Computed values

cubic InPtTa (F-43m) by r2SCAN -> ρ_calc 13.53 g cm⁻³, energy relative to competing phases 64 meV per atom, cohesive energy of the solid 5.85 eV/atom
HgMo3Se3 (P63/m) by a Pourbaix diagram (r²SCAN, with tabulated energies of ions and oxides) -> atomic fraction lost to dissolution or gas evolution at pH 0 and 0 V (excluding O and H) 29 %, Pilling–Bedworth ratio for the O-containing solids formed at pH 0 and 0 V 0.0, Gibbs free energy relative to the stable Pourbaix phases at 0 V and pH 0 0.47 eV/atom
tetragonal InAu2Lu2 (P4/mbm) by r2SCAN -> bulk elastic modulus 98 GPa
Au2CrO4 (I41/a) by PBE -> theoretical minimum direct band gap 1.29 eV
ScMg3Pt4 (Im-3m) by r2SCAN -> integrated solar absorptance A_sol of an optically flat surface 25 %, −ε1/ε2 at 633 nm 1.42, reflectance (633 nm) 77 %, luminous transmittance in daylight (10 nm film) 36 %, absolute reflectance anisotropy between polarizations at 633 nm 0 points, ratio of the second-largest to the largest principal plasma energy 1
tetragonal NbGe3 (I4/mmm) by PBEsol (remark: doubtful: the cell is unstable against strain in DFT) -> elastic stiffness constant C11 112.4 GPa, elastic stiffness constant C12 187.8 GPa, elastic stiffness constant C13 80.01 GPa, elastic stiffness constant C33 128.8 GPa, elastic stiffness constant C44 -19.44 GPa
tetragonal InSc2YN4 (P4mm), -0.75% biaxial strain in the (001) plane by r2SCAN -> lowest zone-centre optic mode frequency (negative when imaginary) 113.8 cm⁻¹
Lu4W3Mo3O24 (P1) by r2SCAN -> V/N 13.0 Å3/atom